r2SCAN run on Sc3Rh2Sn (P4/mmm) finished: DOS at the Fermi level (SOC included) = 0.38 per eV per atom
TPSS run on PaP2 (No. 129), neutral Pa vacancy, P-rich environment, 24 atoms per supercell (remark: doubtful: it includes the strain energy of another functional's geometry) finished: formation enthalpy = 2.1 eV
r2SCAN run on CuPtRhS4 (No. 74) finished: square root of the per-axis mean-square displacement (MSD) of Cu at 298 K = 0.098 Å, square root of the per-axis mean-square displacement (MSD) of Pt at 298 K = 0.060 Å, square root of the per-axis mean-square displacement (MSD) of Rh at 298 K = 0.062 Å, square root of the per-axis mean-square displacement (MSD) of S at 298 K = 0.071 Å
r2SCAN run on WPdPt (No. 63) (remark: without LO-TO splitting) finished: top zone-centre optical mode = 233 cm^-1
r2SCAN run on FrCuScF6 (No. 74) finished: convex hull distance ΔE_hull = 0.0 meV atom⁻¹, ρ = 4.92 g/cm³, heat of formation with spin-orbit effects included = -3.200 eV atom⁻¹
r2SCAN run on LaZn2AlGe (P4/nmm) finished: modulus of elasticity in shear = 52.2 GPa, Young's modulus E = 129 GPa, ν = 0.24, ρ = 6.26 g/cm³, bulk modulus of elasticity = 81.9 GPa, universal elastic anisotropy index = 0.14
r2SCAN run on Ti4Co7Ge6 (Im-3m) finished: NN Co–Ge separation = 2.37 Å, NN Ti–Co separation = 2.69 Å
r2SCAN+U run on NaV(AsO4)(CO3) (P21) finished: total magnetic moment per atom = 0.1 μ_B/atom
r2SCAN+SOC run on CaPb2Te3 (11-20) surface (No. 164), slab thickness = 11.3 Å finished: surface ionization energy = 4.6 eV
r2SCAN run on Ni2Si–InGaAs2(110) interface finished: interface energy E_int = 1.40 J/m^2
r2SCAN run on LiBaMoN3 (No. 63) finished: effective mass of electrons along the crystallographic c axis = 0.28 m_0, electron effective mass along the a axis = 0.32 m_0, electron effective mass along b = 2.1 m_0
AM05 run on Ca7Bi3O2 (No. 139), (001)-plane biaxial strain: +2.4% finished: electronic density of states near the Fermi level (within about 0.4 eV) = 0.484 states/eV per atom
r2SCAN+rVV10 run on Y4BiSe2 (Cmcm) finished: DOS at the Fermi level (SOC included) = 0.45 per eV per atom
r2SCAN+rVV10 run on NaZn2GaTe4 (I-42m) finished: heat of formation = -0.6 eV atom⁻¹
r2SCAN+U run on Sr4FeSbO8 (No. 65) finished: B/G = 1.84, v_l = 6.22 km/s, S-wave velocity V_S = 3.49 km/s, Debye sound velocity v_D = 3.88 km/s, Debye temp. = 478 K, minimum lattice thermal conductivity κ_min = 1.3 W m⁻¹ K⁻¹
HSE06 run on KCa(NH2)3 (P21/c), (010) surface, ending in H over KNH3, from the bulk band edges finished: surface ionization energy = 4.3 eV
r2SCAN run on Rb2ScSi4O10F (No. 87), for T = 600 K finished: median free path of the heat carriers = 0.77 nm, median phonon group velocity (heat-carrying modes) = 2.1 km/s, median lifetime of heat-carrying phonons = 0.40 ps
HSE06 run on K4La3BiO8 (No. 166) finished: calculated bandgap energy = 4.3 eV
r2SCAN run on K2BO2(OH) (No. 62) finished: hole effective mass along [100] = 2.0 m_0
r2SCAN run on amorphous SiO2/largely crystalline HfO2 with an oxide layer of 75% Nb and 25% Li (remark: a learned potential made the glass) finished: ΔVt = -0.380 V, added stack thickness Δt = 2.716 Å, energy relative to the crystalline oxide, normalised per cation = -0.160 eV
r2SCAN run on ScIrAs (P-62m) finished: elastic stiffness C11 = 307 GPa, elastic stiffness C12 = 121 GPa, elastic stiffness C13 = 114 GPa, elastic stiffness C33 = 275 GPa, elastic stiffness C44 = 59.4 GPa
LAK run on PbO (No. 62), (100)-plane biaxial strain: -1% finished: calculated minimum vertical band gap = 2.446 eV [measured: unstrained PbO (P4/nmm): smallest direct gap 2.84 eV (300 K, optical absorption)]
r2SCAN run on CuBS2 (I-42d), Cd substituting for B, 1 in 10 finished: lattice parameter along the a axis = 5.024 Å, c = 9.328 Å, mean distance between the dopant and its 4 nearest neighbours = 2.411 Å, per-atom volume change ΔV/V_0 = 4.652 %
r2SCAN run on Dy3InS6 (010) surface (No. 58), outermost layer Dy, subsurface S and S, from the bulk band edges (remark: 4f levels left out) finished: surface ionization energy = 5.1 eV
r2SCAN+rVV10 run on C30H30Dy2N2O16 (No. 2) finished: elastic stiffness C24 = 0.1 GPa, elastic stiffness C25 = 3.4 GPa, elastic stiffness C26 = 10.8 GPa, elastic stiffness C34 = -2.7 GPa, elastic stiffness C35 = 1.9 GPa, elastic stiffness C36 = -12.1 GPa
r2SCAN run on Sc0.75Mn0.25B2 (No. 191), substitutionally disordered alloy finished: atomic volume = 10 Å^3/atom
r2SCAN+rVV10 shifted to the HSE06 gap run on K2Pb3Br8 (No. 12) finished: long-wavelength refractive index = 1.94, ε_∞ = 3.75, index of refraction at 589 nm = 2.01, long-wavelength refractive-index anisotropy = 0.013, optical anisotropy Δn (589 nm) = 0.017, Abbe value = 18
r2SCAN run on Ba6Ag5Ge (Immm) finished: heat of formation = -0.3 eV atom⁻¹
r2SCAN run on Cs2NiBr5 (No. 123) finished: K_0 = 12 GPa
r2SCAN + SOC run on LaSeF (No. 187) finished: intrinsic Seebeck coefficient at 900 K with DOS scattering = -820 μV K⁻¹
r2SCAN+rVV10 run on KSmGeSe4 (No. 4) finished: mean Bader effective charge Q_B of K = 0.84 e, mean Bader effective charge Q_B of Sm = 1.89 e, mean Bader effective charge Q_B of Ge = 1.01 e, mean Bader effective charge Q_B of Se = -0.94 e
r2SCAN with HSE06 band edges run on CaTiTeO6 (P312), Ca vacancy (remark: further charges may be stable) finished: ZPL (e⁻ capture at q = +2) = 2.47 eV, classical energy barrier to non-radiative electron capture by the defect in charge state +2 = 0.02 eV